Within r²SCAN, zircon-type lutetium orthophosphate is found to have an energy offset between the first and second valence bands of 0.00 eV.
Sc2Ti3Be2B8N2 [P-3m1] was studied in GGA-PBEsol, where its shear modulus G equals 233.4 GPa and its Young's modulus E equals 528 GPa.
Within r²SCAN, Lu on Hf's site next to N on O's site in monoclinic HfO2 [P21/c] (remark: the host may rearrange around Lu_Hf–N_O(+4); the host may rearrange around Lu_Hf–N_O(+3)) is found to have a transition level (4+/3+) above E_v of -0.02 eV.
Within r²SCAN, a random alloy of Zn0.625Cu0.375O [P6_3mc] is found to have a mean separation between nearest-neighbor zinc and oxygen atoms of 1.97 Å and a mean separation between nearest-neighbor copper and oxygen atoms of 1.96 Å.
PdBiSn [R3m] was studied in LDA, where its mean density of states in a window of roughly ±0.2 eV centred on E_F equals 0.486 states/eV per atom.
V6N2O [P-31m] was studied in HSE06 (remark: doubtful: it includes the strain energy of another functional's geometry), where its E_form equals -1.03 eV/atom.
Within r2SCAN+rVV10, RbLiSnSe2 [C2/m] is found to have a formation energy relative to the convex hull of 26 meV atom⁻¹, a cohesive energy per atom of 3.32 eV/atom, a D_calc of 4.24 g/cm3 and an E_form (SOC) of -1.049 eV/atom.
Within r²SCAN, ZrNbCu2Sn4 [Cm] (at 4 GPa) is found to have an atomic volume of 18.7 Å³ per atom.
Within r2SCAN+rVV10, Ge21Se64Sn15 glass (remark: a learned potential made the glass; this method failed its lab check; its conductivities tend to be low) is found to have a harmonic Allen-Feldman heat conductivity at 300 K of 0.154 W/m-K and a thermal diffusivity at 300 K of 0.118 mm²/s.
Within r²SCAN, Ca4OCl6 [P6_3mc] is found to have an elastic stiffness C11 of 70.7 GPa, an elastic stiffness C12 of 35.5 GPa, an elastic stiffness C13 of 28.1 GPa, an elastic stiffness C33 of 78.0 GPa and an elastic stiffness C44 of 17.1 GPa.
TiVMo2O6 [R3] was studied in LDA (remark: doubtful), where its mean density of states in a window of roughly ±0.2 eV centred on E_F equals 0.614 states/eV per atom, its spin polarisation near the Fermi level equals -31.96 % and its maximum local spin moment equals 1.019 μ_B.
SrGa12O19 [P63/mmc] was studied in r²SCAN, where its in-plane (ab) electron effective mass equals 0.28 mₑ and its conduction-band effective mass along c equals 0.31 mₑ.
magnesium sulphide [Pmmn] was studied in r²SCAN, where its min. optical phonon freq. at Γ (imag. as negative) equals 60.34 cm^-1, its κ_l,avg (300 K) equals 11.77 W/m-K and its κ_l,avg (300 K, no isotope scattering) equals 12.09 W/m-K.
Within GGA-PBEsol, ε-Cu3Sn [Pmmn] (+1.6% biaxial strain parallel to (001), zero out-of-plane strain) (remark: without LO-TO splitting) is found to have a top zone-centre optical mode of 204 cm^-1.
Within r²SCAN, La3Se4 [I-43d] is found to have a lattice parameter along the a axis of 9.105 Å. As measured, it has a = 9.048 Å (diffraction).
Within r²SCAN, YAg7Al6O14 [R-3] is found to have an atomic volume of 11.7 Å³ per atom.
AuGa2Se4 [P-42m] was studied in r2SCAN+rVV10, where its atomic volume equals 24.5 Å³ per atom.
NiPtAs2 [P-3m1] was studied in HSE06, where its mean density of states in a window of roughly ±0.2 eV centred on E_F equals 0.354 states/eV per atom, its mean carrier speed at the Fermi energy equals 7.918 10⁵ m/s, its Voigt–Reuss–Hill shear modulus equals 41.52 GPa, its Hill-averaged Young's modulus equals 114.4 GPa, its stiffness matrix element C11 equals 215.5 GPa and its stiffness matrix element C12 equals 136.1 GPa.
La3SbTe2 [P-3m1] was studied in r2SCAN+rVV10, where its barycentre of the filled part of the Sb 5p band referenced to the Fermi energy equals -2.44 eV, its 5s-projected electron count per Te site in the occupied bands equals 1.6, its barycentre of the filled part of the Te 5s band referenced to the Fermi energy equals -12.20 eV, its 5p-projected electron count per Te site in the occupied bands equals 4.4 and its barycentre of the filled part of the Te 5p band referenced to the Fermi energy equals -3.97 eV.
Within r²SCAN, SrCa2FeH8 [P-3m1] is found to have a m_h* (ab plane) of 35 mₑ and a hole mass parallel to the c-axis of 12 mₑ.
Within r²SCAN, K3AlF6 [Fm-3m] is found to have an atomic volume of 15.6 Å³ per atom.
NbV4W3 [Pmmm] was studied in r²SCAN, where its E_form equals -0.04 eV/atom.
Mn on the Sn site (Mn_Sn) in ordered Mg0.5Zn0.5SnAs2 [I-4] was studied in the study of a defect (r2SCAN+rVV10, along one configuration coordinate), where its FWHM of the defect emission band at 300 K equals 0.19 eV and its Huang-Rhys factor of the defect equals 5.2.
Within r2SCAN+rVV10, Cs2MgInSb2 [Ibam] is found to have a Mg quadrupolar coupling constant C_Q (absolute value) of 1.02 MHz, a max. NQR freq. (Mg) of 0.305 MHz, a principal EFG component V_zz at the In site of -1.40 ×10²¹ V/m², a (V_xx − V_yy)/V_zz at the In site of 0.99, an In quadrupolar coupling constant C_Q (absolute value) of 26.1 MHz and a max. NQR freq. (In) of 3.98 MHz.
Within r²SCAN, YAlF6 [Fm-3m] is found to have a principal EFG component V_zz at the Y site of 0.00 ×10²¹ V/m², a principal EFG component V_zz at the Al site of 0.00 ×10²¹ V/m², a principal EFG component V_zz at the F site of 8.18 ×10²¹ V/m² and a (V_xx − V_yy)/V_zz at the F site of 0.00.
Within r²SCAN, Rb2Mg5Pb3 [I4/mmm] is found to have a resistivity × MFP, worst axis of 540 ×10⁻¹⁶ Ω m².
inverse perovskite Sr3SnO (+1.2% isotropic strain within the (001) plane) was studied in HSE06 (remark: doubtful: the result may have an error that comes from the set-up or the analysis), where its mean in-plane stress σ_∥ (positive = tensile) equals 1.321 GPa.
GeV3OS4 [P3] was studied in r2SCAN+rVV10, where its largest local moment equals 2.11 μ_B, its magnetization equals 0.01 T, its magnitude of the spin polarisation P at the Fermi energy equals 3 % and its energy of the lowest non-ferromagnetic order relative to the ferromagnetic state equals -87 meV per magnetic atom.
Ag2Ga2Bi [P4/mbm] was studied in r²SCAN, where its ε″ (interband, 0.5 eV) equals 133, its ε″ (interband, 0.75 eV) equals 107, its ε″ (interband, 1 eV) equals 77, its ε″ (interband, 1.25 eV) equals 55, its ε″ (interband, 1.5 eV) equals 39 and its ε″ (interband, 2 eV) equals 24.
CsMnFe2Br8 [Cm] was studied in r2SCAN+U+rVV10, where its atomic volume equals 32.8 Å³ per atom.
The (100) surface plane of Hg2BeTe3 [Cmc2_1] was studied in the study of adsorption in HSE06+D4 (starting from r2SCAN's structures), where its E_ads(S) from HSE06+D4 equals 0.81 eV.
Within r²SCAN, FeB-type zirconium monogermanide is found to have a D_calc of 7.23 g/cm3, an energy above the lowest-energy combination of other phases of -27 meV atom⁻¹, a cohesive energy per atom of 5.65 eV/atom and a D(E_F) of 0.17 per eV per atom.